DFT results

Calculations on tetragonal Sr2IrPt3Sb4 (P-4m2) with r²SCAN yield an E_hull of 66 meV/atom, an energy of cohesion of 4.55 eV atom⁻¹, a DOS at E_F of 0.57 per eV per atom, a band-structure Sommerfeld coefficient γ_band of 13.4 mJ/(mol K²), a mass per unit volume of 10.32 g cm⁻³ and an E_form (SOC) of -0.727 eV atom⁻¹.
Calculations on rhombohedral Sc2NiCu3 (R-3m) with r²SCAN yield an E_hull of 28 meV/atom, an energy of cohesion of 4.34 eV atom⁻¹, a DOS at E_F of 0.65 per eV per atom, a band-structure Sommerfeld coefficient γ_band of 9.12 mJ/(mol K²) and a mass per unit volume of 6.53 g cm⁻³.
Experiment gives SrO (Fm-3m) a linear thermal expansion coefficient of 14 10⁻⁶/K (ceramic) and a heat capacity of 45 J/(mol K) (298.15 K, evaluated compilation). Experiment gives SrO (NaCl type, Fm-3m) a linear thermal expansion coefficient of 13.7 10⁻⁶/K (mean coefficient on heating, labelled alpha-1000). Experiment gives SrO (cubic, Fm-3m) a linear thermal expansion coefficient of 13.53 10⁻⁶/K (298 to 1273 K). Experiment gives SrO (rock salt, Fm-3m) a Grüneisen parameter of 1.743 (298 K, thermodynamic, from expansion, bulk modulus and heat capacity). Calculations on hexagonal SrO (P63/mmc) with GGA-PBEsol yield a frequency of the lowest Γ-point optical mode (negative values denote imaginary frequencies) of 125.0 cm-1, an isotropically averaged linear thermal expansion coefficient (TEC) at 300 K of 9.886 10⁻⁶/K, a CTE perpendicular to c at 300 K of 7.980 10⁻⁶/K, a linear thermal expansion coefficient parallel to the c axis at 300 K of 13.70 10⁻⁶/K, a Grüneisen coefficient at a temperature of 300 K of 1.217 and a heat capacity at constant pressure (300 K) of 44.80 J/(mol K).
Calculations on orthorhombic Pt2SO (Fmmm) with PET-OMAD-S (machine-learned potential) yield an isotropically averaged linear thermal expansion coefficient (TEC) at 300 K of 7.149 10⁻⁶/K, a Grüneisen coefficient at a temperature of 300 K of 1.182, a heat capacity at constant pressure (300 K) of 84.16 J/(mol K) and an entropy (298.15 K) of 106.84 J/(mol K).